First-principles data

compound; symmetry; case; method; remark; calculated bandgap energy [eV]; measured
CaPdSn2; Cmcm; constrained to the BaPdSn2 lattice; HSE06 hybrid DFT; -; 0.00; -
lithium metagermanate (Li2GeO3); Cmc2_1; constrained to the Li2SiO3 lattice; HSE06 hybrid DFT; -; 5.86; unstrained Li2GeO3 (Cmc21): optical gap = 6.0 eV
AsBOV; P4/nmm; -; PBEsol+DMFT; -; 0.00; -
xenotime YPO4; I41/amd; -; TPSSh; -; 7.21; optical gap = 8.55 eV (powder, 7 K, exciton peak in VUV luminescence excitation spectrum)
AlRh; I41/amd; on the lattice of AlCu; SG4; -; 0.00; -
MoSe6V2; P-6m2; -; r2SCAN+rVV10; doubtful: the gap is so narrow that the bands may be crossed or inverted; 0.11; -
As2Sn2Te5; P-3m1; -; r2SCAN+rVV10; -; 0.14; -
Al3N7Y4; R3m; -; HSE06 hybrid DFT; -; 1.19; -
AlBiLiO6Sc; R3; uniaxially strained by +1.5% along [1-100]; DFT (PBEsol); -; 1.23; -
PuOCl; R-3m; -; HSE06 hybrid DFT; -; 2.99; -
HfSiO4; I41/amd; -; B3PW91; -; 7.46; HfSiO4 (amorphous): band gap = 6.0 eV
MgTaIrZn; F-43m; -; HSE06 hybrid DFT; -; 1.50; -
Ge5S3Te2; C2/m; -; HISS+SOC; -; 0.60; -
B6Co2HfTi; C2/m; (2,2) superlattice; r2SCAN meta-GGA; -; 0.00; -
BrC2N2NiRb; I4/mmm; -; HSE06 hybrid DFT; -; 3.59; -
C2GaHf4Si; P-6m2; -; r2SCAN meta-GGA; -; 0.00; -
PdSnS4; P2/m; -; HSE06 hybrid DFT; -; 0.88; -
CuIrW2; I4/mmm; -; PBEsol+DMFT; -; 0.00; -
AuIn5Sc; P4/mmm; -; N12; -; 0.00; -
BiLa6Se12; R-3; -; HSE06 hybrid DFT; -; 0.00; -
Ag2PbInBr8; P2/m; -; r2SCAN+rVV10; -; 0.00; -
MgZr3Ir2NiZn2; Amm2; -; HSE03+SOC; -; 0.00; -
Ag2CaF8Hf; Pmmm; -; HSE06 hybrid DFT; -; 4.52; -
BaSr2Bi2; P-3m1; -; HSE06 hybrid DFT; -; 1.34; -